| Crystal | Symmetry | System | observed | Method | Remark | Result |
|---|---|---|---|---|---|---|
| CuPbMg₂O₄ | Pmm2, #25 | lattice parameters set to CdPbMg₂O₄ values | - | r²SCAN+rVV10 | - | nearest-neighbor distance averaged over all atoms 2.062 Å; average of the 4 shortest interatomic distances from the Cu site 2.033 Å |
| CaAg2Ge | Cm | - | - | r²SCAN | - | absorptive part of the interband relative permittivity at 0.5 eV 49; absorptive part of the interband relative permittivity at 0.75 eV 44; absorptive part of the interband relative permittivity at 1 eV 33; absorptive part of the interband relative permittivity at 1.25 eV 24; absorptive part of the interband relative permittivity at 1.5 eV 25; absorptive part of the interband relative permittivity at 2 eV 18 |
| Ag₂InBSe₄ | I-4, #82 | - | - | r²SCAN | - | Frohlich constant for electrons 0.299; E_b (electron polaron) 6.6 meV; conduction-band polaron mass 0.12 mₑ; valence-band Fröhlich constant 0.744; h⁺ polaron binding energy 17 meV; polaron-renormalized hole effective mass 0.79 mₑ |
| PrB₂O₄Cl | P-1, #2 | - | - | r²SCAN | - | main component V_zz of the EFG tensor at Cl -4.10 ×10²¹ V/m²; asymmetry parameter η of the Cl EFG tensor 0.59; size of the Cl NMR quadrupolar coupling C_Q 8.10 MHz; highest Cl NQR frequency 4.28 MHz |
| LaNiGa | C2/m | - | - | r²SCAN | - | mean imaginary dielectric constant ε₂ due to interband transitions at wavelengths of 800 to 2500 nm 36 |
| Cd4TeSe3 | Pmm2 | - | - | r²SCAN+rVV10 | - | atomic volume 30 Å^3/atom |
| HfZrO₄ | P-1, #2 | hafnium self-interstitial (Hfᵢ), at the defect's most favorable μ limit | - | r²SCAN with HSE06 band edges | further charges may be stable | E_form at the VBM (q = +4) -10.25 eV; E_form at the VBM (q = +3) -7.22 eV; E_form at the VBM (q = +2) -3.65 eV; E_form at the VBM (q = +1) 0.29 eV; E_form at the VBM (q = 0) 4.78 eV |
| Li2Zr4N5 | P-3m1 | - | - | r²SCAN | - | magnetic moment per atom 0.0 μB per atom |
| MnGa₂ | P4/mmm, #123 | - | - | optB88-vdW | - | magnetic moment per atom 0.5 μB per atom |
| Ga₂TeSeS | Cc, #9 | temp. 300 K | - | r²SCAN+rVV10 | - | upper cut-off frequency enclosing 50% of the integrated spectral thermal conductivity κ(ω) 36 1/cm; upper cut-off frequency enclosing 90% of the integrated spectral thermal conductivity κ(ω) 72 1/cm |
| EuMgPd | Pnma, #62 | - | - | r²SCAN | - | occupation n_5d per Eu atom 1.8; DOS-weighted average of E − E_F over occupied Eu 5d states -2.17 eV; occupation n_4f per Eu atom 6.8; DOS-weighted average of E − E_F over occupied Eu 4f states -0.39 eV; occupation n_4d per Pd atom 9.5; DOS-weighted average of E − E_F over occupied Pd 4d states -3.14 eV |
| Ni₃CdN | Pm-3m, #221 | - | volume = 11.40 Å³/atom (diffraction) | r²SCAN | - | atomic volume 11 Å^3/atom |
| AlB2 | P6/mmm | +1.2% uniaxial strain along [11-20] | unstrained AlB2 (C32, P6/mmm): a = 3.005, c = 3.257 Å; unstrained AlB2 (P6/mmm): density = 3.19 g/cm³ (298 K) | r²SCAN | - | c-axis lattice parameter 3.264 Å; density ρ 3.152 g cm⁻³; nearest-neighbor distance averaged over all atoms 1.943 Å; minimum first-shell distance around B 1.727 Å; longest B–neighbour distance in the first coordination sphere 1.743 Å; average transverse strain -0.055 % |
| BiHgN | C2/m, #12 | - | - | r²SCAN+rVV10 | - | occupation n_6s per Bi atom 1.9; DOS-weighted average of E − E_F over occupied Bi 6s states -11.21 eV; occupation n_6p per Bi atom 3.6; DOS-weighted average of E − E_F over occupied Bi 6p states -2.57 eV; occupation n_5d per Hg atom 9.9; DOS-weighted average of E − E_F over occupied Hg 5d states -7.45 eV |
| ThCr2Si2-type YIr₂Si₂ | - | - | - | r²SCAN | - | bare plasma frequency ω_pl 4.47 eV; root mean square (RMS) electron velocity on the Fermi surface 5.77 ×10⁵ m/s; ρ_0 × λ 16.8 ×10⁻¹⁶ Ω m²; minimum plasma frequency 3.86 eV; maximum Drude plasma frequency 5.48 eV; ρ_0λ along the best axis 12.0 ×10⁻¹⁶ Ω m² |
| amorphous Ge₃₂As₁₂Se₂₈Te₂₈ | - | - | - | r²SCAN+rVV10 | a learned potential made the glass | harmonic lattice specific heat C_V at 100 K 0.200 kJ/(kg K); harmonic lattice specific heat C_V at 150 K 0.234 kJ/(kg K); harmonic lattice specific heat C_V at 200 K 0.251 kJ/(kg K); harmonic lattice specific heat C_V at 250 K 0.260 kJ/(kg K); harmonic lattice specific heat C_V at 300 K 0.265 kJ/(kg K); harmonic lattice specific heat C_V at 400 K 0.270 kJ/(kg K) |